Experimental results

| composition | volume of the conventional unit cell, lab-measured |
|---|---|
| CsH4C6NO3 (P21/c, Z = 4, 296 K, diffraction) | 764.1 Å³, or 12.73 Å³ per atom |
| NaZrCuS3 (Cmcm, 24 atoms per cell, single crystal, single-crystal X-ray diffraction) | 460.5 Å³, or 19.19 Å³ per atom |